With DFT-r2SCAN, we obtain for Mg2NiGa3 (#63) (remark: metallic, and in good metals electrons carry most of the heat) a ratio of bulk modulus to shear modulus of 2.36, a longitudinal wave speed cL of 4.94 km s⁻¹, a shear-wave speed cs of 2.57 km s⁻¹, an average sound speed v_avg of 2.88 km s⁻¹, a Debye temperature (ΘD) of 341 K and a κ_min of 0.89 W/(m·K).
Experimentally, ZnWO4 (P2/c) has a highest zone-centre phonon of 908 cm⁻¹ (wolframite, monoclinic, powder, 300 K, Raman scattering). Calculations on wolframite-type zinc tungstate with AM05 (remark: without LO-TO splitting) yield a highest Γ-point phonon frequency of 881 cm-1.
With DFT-r2SCAN, we obtain for K3Os2O8 (C2/m) a mass density of 4.70 g/cm^3, a decomposition energy (negative if stable) of 24 meV atom⁻¹, a cohesive energy Ec of 4.66 eV atom⁻¹ and a density of states at the Fermi level of 0.48 per eV per atom.
With r2SCAN+rVV10, we obtain for Ba2SiS4 (P21/m) a hole mass along the b-axis of 0.33 m0, an effective hole mass along the crystallographic c axis of 4.9 m0 and a hole effective mass along a* of 45 m0.
With the study of a defect (r2SCAN+rVV10, along one configuration coordinate), we obtain for O-site As (As_O) in carbon dioxide (CO2) (#205) (remark: relaxed again to a volume 8% smaller than its try's) a defect emission linewidth (FWHM) at T = 300 K of 0.70 eV and a Huang-Rhys factor of the defect of 11.6.
Calculations on Mg3Zn3S2Te4 (#1) with DFT-PBEsol yield a Hill shear modulus of 18.17 GPa, an isotropic Young's modulus in the Voigt–Reuss–Hill (VRH) scheme of 48.41 GPa, a maximum zone-centre phonon frequency ω_max of the modelled cell of 349.8 cm-1, an alloy formation enthalpy from the Imm2 parent compounds Zn3STe2 and Mg3STe2 of 34.43 meV atom⁻¹, a Poisson's ratio (Hill) of 0.332 and a longitudinal acoustic velocity (polycrystalline average) of 4.082 km s⁻¹.
With DFT-r2SCAN, we obtain for Ca3Pd8Bi (#160) an ε1 at 633 nm of -4.8 and an imaginary part of the dielectric function at 633 nm of 19.
Calculations on hexagonal ZnIn2S4 (P-3m1) with r2SCAN+rVV10 yield an elastic constant C11 of 102 GPa, an elastic constant C12 of 44.2 GPa, an elastic constant C13 of 17.8 GPa, an elastic constant C33 of 40.0 GPa, an elastic constant C44 of 7.8 GPa and an elastic constant C14 of -2.0 GPa.
With DFT-PBEsol, we obtain for Y2Ga (I4/mmm) (remark: without LO-TO splitting) a highest Γ-point phonon frequency of 154 cm-1.
Calculations on the interface between IrSi and 4H-SiC(000-1) with r2SCAN with HSE06 band edges (remark: this method failed its lab check) yield a barrier height ΦBn of 2.12 eV and a barrier height ΦBp of 1.02 eV.
With r2SCAN+rVV10, we obtain for La3AlCl3 (#221) a shear elastic modulus of 28 GPa and an elastic modulus of 70 GPa.
Calculations on amorphous Ta71Al18Ba11 oxide with r2SCAN+rVV10 (remark: a learned potential made the glass) yield a ρ of 6.806 g/cm^3, a Young's modulus E of 87.959 GPa, an avg. CN of cations of 5.772, an average nearest-neighbor bond length of 2.088 Å and a formation energy per atom of -3.111 eV atom⁻¹.
Calculations on the (100) facet of rubidium tetrachlorochromate(II) (Rb2CrCl4) (#139) (slab thickness = 7.4 Å) with r2SCAN+rVV10 (remark: doubtful: it includes the strain energy of another functional's geometry) yield a surface formation energy of 0.31 J/m².
With r2SCAN+rVV10, we obtain for amorphous hafnium aluminum niobium oxide (Hf0.62Al0.32Nb0.06O1.87) (remark: a learned potential made the glass) a ρ of 7.484 g/cm^3, a Young's modulus E of 152 GPa, an avg. CN of cations of 5.80, an average nearest-neighbor bond length of 2.022 Å and a formation energy per atom of -3.51 eV atom⁻¹.
With r2SCAN+rVV10, we obtain for Pm-3m PrHg(100) on Fm-3m TaN(100) a W_sep of 2.12 J/m², a minimum distance across the interface d_min of 2.39 Å and a contact potential difference V_CPD of -0.0458 eV.
Calculations on Ba2CaB2S6 (C2/m) with DFT-r2SCAN yield an elastic constant C11 of 99.3 GPa, an elastic constant C12 of 18.7 GPa, an elastic constant C13 of 25.6 GPa, an elastic constant C22 of 106 GPa, an elastic constant C23 of 27.8 GPa and an elastic constant C33 of 49.9 GPa.
With DFT-r2SCAN, we obtain for SrCu(TeO3)2 (#15) a net magnetization of 0.00 μ_B/atom.
With r2SCAN+U, we obtain for AgCo(SO4)2 (#2) an Ag 4d PDOS per atom integrated over occupied states of 10, a band center ε_4d − E_VBM of occupied Ag states of -0.77 eV, a Co 3d PDOS per atom integrated over occupied states of 6.8, a band center ε_3d − E_VBM of occupied Co states of -5.28 eV, a S 3p PDOS per atom integrated over occupied states of 1.2 and a band center ε_3p − E_VBM of occupied S states of -6.66 eV.
Calculations on Ca3Ga2 (#71) with DFT-r2SCAN yield a formation energy per atom of -0.44 eV atom⁻¹.
With DFT-r2SCAN, we obtain for ordered Cr2Se1.5S1.5 (#146) an elastic constant C11 of 136 GPa, an elastic constant C12 of 35.3 GPa, an elastic constant C13 of 38.6 GPa, an elastic constant C33 of 107 GPa, an elastic constant C44 of 54.5 GPa and an elastic constant C14 of -2.3 GPa.
With r2SCAN+rVV10 with HSE06 band edges, we obtain for a β-BaB2O4(11-20)/rhombohedral InSe(0001) heterostructure a valence-band edge of the film above that of the substrate of -0.95 eV and a conduction-band edge of the film above that of the substrate of 4.65 eV.
With DFT-r2SCAN, we obtain for NbFe4Co (#216) a partial DOS of Nb 4d states at EF per eV and Nb atom of 0.84, a partial DOS of Fe 3d states at EF per eV and Fe atom of 0.78 and a partial DOS of Co 3d states at EF per eV and Co atom of 1.90.
With DFT-HSE06, we obtain for Cu2Al3 (#164) a lowest optical phonon frequency at Γ (imaginary shown as negative) of 122.3 cm-1.
With r2SCAN+rVV10 shifted to the HSE06 gap, we obtain for C14H15NO2 (#2) a refractive index at 589 nm for light polarized almost perpendicular to the bc plane of 1.58, a refractive index at 589 nm for light polarized at 44° to b of 1.91 and a refractive index (589 nm, 20° from c) of 2.17.